Simulation summary

When AgZn3 (P63/mmc) is calculated with r²SCAN, the theoretical density is 8.52 g/cm3, the signed distance to the hull of all other phases (positive above) is 8 meV per atom, the E_coh is 1.85 eV atom⁻¹ and the density of states at the Fermi energy is 0.21 per eV per atom.

When ScNi2In (Fm-3m) is calculated with r²SCAN, the theoretical density is 7.65 g/cm3, the signed distance to the hull of all other phases (positive above) is 7 meV per atom, the E_coh is 4.39 eV atom⁻¹ and the density of states at the Fermi energy is 0.58 per eV per atom.

When Mn3Ni (Fm-3m, cubic) is calculated with r²SCAN, the theoretical density is 6.99 g/cm3, the signed distance to the hull of all other phases (positive above) is 28 meV per atom, the E_coh is 3.70 eV atom⁻¹ and the density of states at the Fermi energy is 0.69 per eV per atom.

We ran DD-r2SCANH on α-V2O5 (Pmmn) and found that its difference between the lowest direct and fundamental band gaps (E_dir − Eg) in DD-r2SCANH is 0.35 eV.

When W2RuPt (Pmm2, orthorhombic) is calculated with r²SCAN, the electronic DOS in a window of about ±0.2 eV centered on the Fermi energy is 0.723 states/eV per atom, the average electron speed at the Fermi level is 4.473 10⁵ m/s, the shear modulus (VRH average) is 158.8 GPa, the Hill-averaged Young's modulus is 409.1 GPa, the polarization-averaged intraband plasma energy is 5.581 eV and the direction-averaged ρλ is 8.462 10⁻¹⁶ Ω m².

We ran r²SCAN on Cu7TlSn (P4/nmm, tetragonal) and found that its formation energy is 0.04 eV atom⁻¹.

When a sheet of ZrNCl (R-3m) (2 layers) is calculated with PET-OMat-S+D3(BJ) (machine-learned potential), the energy of cleavage is 0.29 J/m².

When rubidium hexafluorosilicate (P-3m1, trigonal) is calculated with GGA-PBEsol, the formation energy is -3.18 eV atom⁻¹. In experiments on Rb2SiF6 (Fm-3m), the formation enthalpy is -2838 kJ/mol (single crystal, 298 K).

When HfNb2B4 (Immm, orthorhombic) is calculated with r²SCAN, the volume is 10.8 Å3/atom.

When zinc-blende ZnS (F-43m, cubic) is calculated with r²SCAN, the magnetization M is 0.00 μ_B/atom.

We ran r2SCAN+U on LiMnCrO4 (P2/m, monoclinic) and found that its theoretical density is 4.25 g/cm3 and its signed distance to the hull of all other phases (positive above) is 52 meV per atom.

We ran GGA-PBE on Cu2RhAg (P3m1, trigonal) (lattice fixed to that of Ru2RhAg) and found that its calculated band-gap energy is 0.00 eV.

We ran r2SCAN+rVV10 on RbBaBi (P63/mmc, hexagonal) and found that its G is 14.9 GPa and its Young's modulus is 36.7 GPa.

When YAgSe2 (P-3m1, trigonal) is calculated with r2SCAN+rVV10 (remark: without LO-TO splitting), the ω_max(Γ) is 208 cm⁻¹.

When zinc oxide (biaxially strained by -2.25% in the (0001) plane, cell otherwise fixed) is calculated with GW (G0W0 from PBE), the calculated band-gap energy is 2.13 eV. When unstrained ZnO (P63mc) is measured, the band gap is 3.2 eV (300 K).

We ran r2SCAN+U fit to orders on CsFeO2 (Pca21, orthorhombic) (transition: Néel) and found that its Néel temperature in the mean-field approximation from a fit to the energies of magnetic configurations is 1364 K, its Curie-Weiss temperature from energy mapping is -1472 K, its magnon band width W_mag (fit to spin configurations) is 140 meV and its magnon speed from a fit to the energies of magnetic configurations is 44.6 km/s.

We ran GGA-PBE on CaZn2Se3 (Cmc21, orthorhombic) and found that its theoretical density is 4.19 g/cm3, its signed distance to the hull of all other phases (positive above) is 100 meV per atom and its E_coh is 3.05 eV atom⁻¹.

We ran GGA-PBEsol on K4ZnAs2 (R-3m, rhombohedral) and found that its calculated direct gap Eg,dir is 0.847 eV.

We ran r²SCAN on BiFeSiO5 (C2/c) and found that its maximum atomic magnetic moment μ_max is 3.76 μB, its magnetization is 0.00 T and its energy advantage of parallel spin alignment over the best alternative arrangement is -159 meV per magnetic atom.

When Ag2TiBr6 (C2/m) is calculated with rev-vdW-DF2, the theoretical density is 4.97 g/cm3.

When palladium phosphide sulfide (Cmc21, orthorhombic) is calculated with r²SCAN, the magnetization M is 0.00 μ_B/atom.

We ran r²SCAN on YSc(PO4)2 (I-4m2, tetragonal) and found that its EST (hole) is 0.56 eV and its depth of the in-gap state of the self-trapped hole is 1.74 eV.

We ran CHGNet 0.3.0+D3(BJ) (machine-learned potential) on LiI (Fm-3m) (+0.75% biaxial strain in the (001) plane) and found that its volume is 25.1 Å3/atom. Experiment gives unstrained LiI (Fm-3m) a volume of 27.00 Å³/atom (diffraction).

When β-silicon carbide (-1% axial strain in the [001] direction) is calculated with PET-OMAD-S (machine-learned potential), the wavenumber of the lowest-lying optical phonon at the Brillouin zone centre (negative if imaginary) is 783.0 cm⁻¹.

We ran SevenNet-l3i5 (machine-learned potential) on TaVC2 (P-6m2, hexagonal) and found that its shear modulus (VRH average) is 100.8 GPa, its Hill-averaged Young's modulus is 262.6 GPa, its C11 is 374.6 GPa, its C12 is 152.8 GPa, its C13 is 93.57 GPa and its C33 is 588.2 GPa.

When SrPd5 (P6/mmm) is calculated with r²SCAN, the out-of-plane (c-axis) ρλ product is 7.163 10⁻¹⁶ Ω m².

When bismuth chloride (P63/m, hexagonal) (spin polarization neglected) is calculated with r2SCAN+rVV10, the formation energy is -1.21 eV atom⁻¹. When BiCl3 (phase not stated) is measured, the formation enthalpy is -90.5 kcal/mol (298 K).

We ran PET-OMAD-S (machine-learned potential) on antifluorite sodium selenide (+0.5% biaxial strain parallel to (111)) and found that its strain energy is 0.187 meV per atom and its direction-averaged in-plane stress σip (positive for tension) is 0.227 GPa.

We ran r2SCAN+U on Na4BiNiO6 (C2, monoclinic) (remark: the magnetic order is undecided) and found that its magnetization M is 0.08 μ_B/atom.

When C7P2O3 (P3, trigonal) is calculated with r2SCAN+rVV10, the theoretical density is 1.88 g/cm3, the signed distance to the hull of all other phases (positive above) is 110 meV per atom, the E_coh is 6.45 eV atom⁻¹ and the density of states at the Fermi energy is 0.01 per eV per atom.

When beta-tin telluride (pressure: 1.5 GPa) is calculated with HSE06 (remark: doubtful: the step to a band edge, which was taken from another method's bands, may not hold here), the calculated band-gap energy is 0.00 eV. As measured, SnTe (Fm-3m) at ambient pressure has a band gap of 0.3 eV (0 K).

We ran GGA-PBE on α-sodium aluminate (+2.4% biaxial strain parallel to (0001)) and found that its static k value is 10.0.